Computed values

CaBa2S3 (P-3m1)
functional: r2SCAN with spin–orbit coupling
split-off energy Δ_so: 0.12 eV
valence-band spin splitting: 0.00 meV
k-linear spin-splitting coefficient of the valence band: 0.00 eV Å
conduction band spin-splitting energy: 0.00 meV
conduction-band spin-splitting coefficient α: 0.00 eV Å

Zn(0001) on Pd2Si(0001) (Fe2P structure)
functional: r2SCAN+rVV10
remark: this method failed its lab check
work of separation: 2.02 J/m2
work of adhesion (limited to the metal's work of cohesion): 1.15 J/m2
equilibrium wetting angle θ_eq: 0 °

AgF2H (R-3m), at p = 8 GPa
functional: LDA
theoretical band gap: 1.34 eV

Sn3Co2La3 (C2/m), 119Sn Mössbauer spectrum
functional: r²SCAN
average isomer shift relative to CaSnO3 or SnO2: 1.93 mm/s

Bi3CuTi5 (P63/mcm)
functional: G0W0@r2SCAN
G0W0 electron lifetime at 2 eV: 3.5 fs
inelastic mean free path of electrons at 2 eV from one-shot GW: 0.5 nm
inelastic mean free path of electrons at 5 eV from one-shot GW: 0.4 nm
G0W0 quasiparticle lifetime of holes 2 eV below the Fermi level: 4.9 fs
inelastic scattering length of holes at 2 eV in the G0W0 approximation: 1.3 nm

Hg2Zn3CdSe6 (P1)
functional: GGA-PBEsol
remark: doubtful: the gap is so narrow that the bands may be inverted
harmonic average of the effective mass of holes over crystal directions: 0.073 m₀

GaSiSb (P-3m1), on the lattice of GaGeSb
functional: r²SCAN
lowest q = 0 optical phonon frequency ν_opt (minus sign if imaginary): 46.98 1/cm

zinc-blende ZnSe (F-43m)
functional: AM05
theoretical band gap: 1.28 eV
lab value: band gap = 2.6 eV (300 K)

Ag3PdZr4 (P4/mmm)
functional: r²SCAN
average volume per atom: 19.3 A^3/atom

SnCuPtRh (F-43m)
functional: r²SCAN
unscreened Drude plasma frequency ħω_p: 5.77 eV
lowest plasmon energy: 18.64 eV
plasmonic quality factor −ε_1/ε_2 at 633 nm: 0.34
opaque-surface solar absorptance α_sol: 42 %
light transmittance τ_v of a 10 nm layer: 36 %
mean imaginary part of the interband dielectric function from 800 to 2500 nm: 21

GaSb1−xAsx (x = 0.622) (F-43m), random alloy
functional: HSE
E_c(L) − E_VBM: 1.32 eV

iron trialuminide (P42/mnm), in the FeIn3 lattice
functional: GGA-PBEsol
lowest q = 0 optical phonon frequency ν_opt (minus sign if imaginary): 91.23 1/cm

C9H12N2O4 (Cc)
functional: HSE
theoretical lowest direct bandgap: 6.15 eV
theoretical E_g (with SOC): 6.10 eV

CaAs2O6 (P-31m), (10-11) surface
functional: r²SCAN
surface IP: 7.40 eV

SnAu2SrSe4 (I222), holes
functional: r2SCAN with spin–orbit coupling
remark: The undoped crystal's own electrons and holes change the coefficient by 10 μV/K or more up to 10¹⁸ per cm³ at 900 K, and the second set's often at heavier doping and lower temperature too. Those values hang on the gap, and on giving electrons and holes the same relaxation time. r2SCAN usually makes a gap too narrow. HSE06 gives these bands a gap of 1.28 eV
S at carrier concentration 1e+18 cm⁻³ and T = 300 K: 456 μV/K
S at carrier concentration 1e+19 cm⁻³ and T = 300 K: 261 μV/K
S at carrier concentration 1e+20 cm⁻³ and T = 300 K: 93 μV/K
S at carrier concentration 1e+21 cm⁻³ and T = 300 K: 18 μV/K

RhCo3Hf4 (R-3m)
functional: r²SCAN
d ln μ/d ln V of the magnetic moment μ: 1.51
B: 160 GPa

cubic KCl (100)/cubic SrTiO3 (100) junction
functional: r2SCAN+rVV10
work of separation: 0.380 J/m2
minimum distance across the interface d_min: 2.67 Å
potential step due to the interface dipole: -0.441 eV

AsSe2 (C2/m)
functional: r2SCAN+rVV10 shifted to the HSE06 gap
theoretical absorption onset relative to the band gap: 0.08 eV
photon energy at which the direct absorption coefficient reaches 10 μm⁻¹: 1.64 eV
α at 589 nm (direct transitions only): 37 per μm
ideal PCE at 0.5 μm absorber thickness (direct transitions only): 29.9 %

rubidium hexafluoroantimonate (R-3)
functional: r2SCAN shifted to the HSE06 gap
refractive index n (λ → ∞): 1.43
high-frequency relative permittivity: 2.04
589 nm refractive index: 1.44
birefringence Δn at long wavelengths: 0.010
birefringence at a wavelength of 589 nm: 0.010
Abbe coefficient: 94

ordered Cs0.5K0.5ReO4 (R-3m)
functional: r²SCAN
effective mass of electrons: 5.50 m₀

NbCu2AgSe4 (P-42m)
functional: r2SCAN+rVV10
effective mass of electrons: 1.10 m₀

C14H26N2O12Zn (P-1), holes
functional: r2SCAN with spin–orbit coupling
remark: The holes are so heavy that they may hop rather than move in bands, which the calculation assumes
S at carrier concentration 1e+18 cm⁻³ and T = 600 K: 711 μV/K
S at carrier concentration 1e+19 cm⁻³ and T = 600 K: 512 μV/K
S at carrier concentration 1e+20 cm⁻³ and T = 600 K: 312 μV/K
S at carrier concentration 1e+21 cm⁻³ and T = 600 K: 98 μV/K

NbTiSe4 (P2/m), ε_biax = +2% in the (001) plane, all other strains zero
functional: HSE06+D3(BJ)
lowest q = 0 optical phonon frequency ν_opt (minus sign if imaginary): 113.0 1/cm

Al6AgRhRu2 (Amm2)
functional: HSE
E_form: -0.73 eV per atom

Sb4Se3S3 (Pmc21), Sn on Sb's site, site 2b at 0.5 0.42 0.94, in the growth that favours it most
functional: r2SCAN+rVV10 with HSE06 band edges
remark: further charges may be stable
defect formation energy at mid-gap: 0.35 eV

Ti6CN5 (C2/m)
functional: r²SCAN
elastic modulus c44: 215 GPa
elastic modulus c55: 212 GPa
elastic modulus c66: 201 GPa
elastic modulus c15: -12.3 GPa
elastic modulus c25: 15.9 GPa
elastic modulus c35: 4.4 GPa

Sr2(C2HO4)2(C2O4)·2H2O (P21/c)
functional: r2SCAN+rVV10
energy above the convex hull: 53 meV/atom
cohesive energy E_c: 5.27 eV per atom
calculated density: 2.65 g/cm³

In10Sn4Bi (I4/m), neutral In vacancy (10-fold site), 30-atom cell, from the pure elements
functional: HSE
remark: doubtful: it includes the strain energy of another functional's geometry
formation energy: -0.18 eV

Cs2CdV2O6Cl2 (Cm)
functional: r²SCAN
remark: signs depend on the cell's orientation
electronic contribution to the Pockels coefficient r51: 1.00 pm/V
electronic contribution to the Pockels coefficient r13: 0.90 pm/V
electronic contribution to the Pockels coefficient r33: 0.66 pm/V
electronic contribution to the Pockels coefficient r21: 0.60 pm/V
electronic contribution to the Pockels coefficient r42: 0.93 pm/V
electronic contribution to the Pockels coefficient r62: 0.59 pm/V

germanium (I4/mmm)
functional: vdW-DF3-opt1
average volume per atom: 18.5 A^3/atom
lab value: Ge (Fd-3m): volume = 22.64 Å³/atom (298 K, diffraction)

IrK2Br4Cl2 (C2/m)
functional: r2SCAN+rVV10
E_form: -1.22 eV per atom

In3Zr4Hf4 (Immm)
functional: r²SCAN
interband part of Im ε(ω) at a photon energy of 0.5 eV: 54
interband part of Im ε(ω) at a photon energy of 0.75 eV: 39
interband part of Im ε(ω) at a photon energy of 1 eV: 35
interband part of Im ε(ω) at a photon energy of 1.25 eV: 30
interband part of Im ε(ω) at a photon energy of 1.5 eV: 26
interband part of Im ε(ω) at a photon energy of 2 eV: 21